PBEsol, harmonic, at constant volume predicts that RbLa2CuTeSe3 (Cmcm, orthorhombic) (element: Rb) has a harmonic Cv(298 K) from PBEsol of 194.4 J/(mol K). PBEsol, harmonic predicts that KTb2CuS4 (Cmcm) has a S_vib (298 K, PBEsol) of 267.2 J/(mol K), a minimum phonon wavenumber over wave vectors that double the unit cell (DFT-PBEsol, negative when imaginary) of 25 cm-1, a highest zone-centre vibrational frequency in PBEsol neglecting LO–TO splitting of 332 cm-1, an average phonon frequency (PBEsol) of 175 cm-1, a PBEsol zero-point energy of 32.6 meV atom⁻¹ and an ω_upper/ω_lower for the first phonon band gap (PBEsol, 1 if none) of 1.17. a learned potential, harmonic, on a structure that the potential relaxed and DFT didn't predicts that KCu3Te3 (Pm-3n) (element: K) has a MLIP ratio of the top to the bottom of the first phonon gap (1 if gapless) of 1.14, a vibrational zero-point energy calculated with a machine learning force field of 20.7 meV atom⁻¹, a MLIP vibrational entropy S_vib at 298 K of 318.5 J/(mol K), a MLIP-predicted mean potassium phonon frequency of 88 cm-1 and a 1D u_rms (K, 298 K, ML potential) of 0.177 angstrom. PBEsol, quasi-harmonic to first order, at constant pressure, with the electrons' part, if any predicts that NaDyPb2 (P4/mmm, tetragonal) has an isobaric heat capacity Cp at room temperature (PBEsol) of 103.6 J/(mol K). self-consistent phonons (a learned potential corrected by PBEsol, on DFT's structure as the potential relaxed it when warm) gives Rb2KCoF6 (Fm-3m) (temperature: 300) a S_vib(300 K) from SCPH with a PBEsol-corrected MLIP of 311 J/(mol K) and a lowest dynamically stable temperature from SCPH with a PBEsol-corrected potential of 0.0 K. PET-OMAD-S (machine-learned potential) predicts that B2 LuAu has a mean linear thermal expansivity at room temperature of 14.98 ppm/K, a heat-capacity-weighted average of the mode Grüneisen parameters at room temperature of 2.239, a heat capacity Cp at room temperature of 50.88 J/(mol K) and an entropy at 298.15 K of 109.20 J/(mol K). PBEsol, harmonic, at constant volume gives NiSiS (Pca2_1, orthorhombic) a harmonic Cv(298 K) from PBEsol of 63.0 J/(mol K). DFT-PBEsol gives KCdP (P4/nmm, tetragonal) an entropy at 298.15 K of 114.24 J/(mol K). PBEsol with the coupling to phonons gives TaNb (Cmmm, orthorhombic) a Sommerfeld coefficient of 13.30 mJ/(mol K²). Experiment gives Nb0.5Ta0.5 (alloy, Im-3m) a Sommerfeld coefficient of 6.3 mJ/(mol K²). DFT-PBEsol predicts that rock-salt SrO (Fm-3m) (at 6 GPa) has a mean linear thermal expansivity at room temperature of 8.982 ppm/K, a heat-capacity-weighted average of the mode Grüneisen parameters at room temperature of 1.419, a heat capacity Cp at room temperature of 44.60 J/(mol K) and an entropy at 298.15 K of 51.04 J/(mol K). As measured, SrO (Fm-3m) at ambient pressure has a heat capacity of 45 J/(mol K) (298.15 K, evaluated compilation) and a standard entropy of 54.4 J/(mol K) (298 K). As measured, SrO (rock salt, Fm-3m) at ambient pressure has a linear thermal expansion coefficient of 14.2 10⁻⁶/K and a Grüneisen parameter of 1.733 (296 K, thermodynamic, from expansion, bulk modulus and heat capacity). PBEsol, harmonic predicts that Ti7C (R3m) has an ω_upper/ω_lower for the first phonon band gap (PBEsol, 1 if none) of 1.1, a PBEsol zero-point energy of 48.4 meV atom⁻¹ and a S_vib (298 K, PBEsol) of 203.2 J/(mol K). PBEsol, harmonic, at constant volume predicts that LiMnO2 (Pmmn) has a harmonic Cv(298 K) from PBEsol of 77.6 J/(mol K).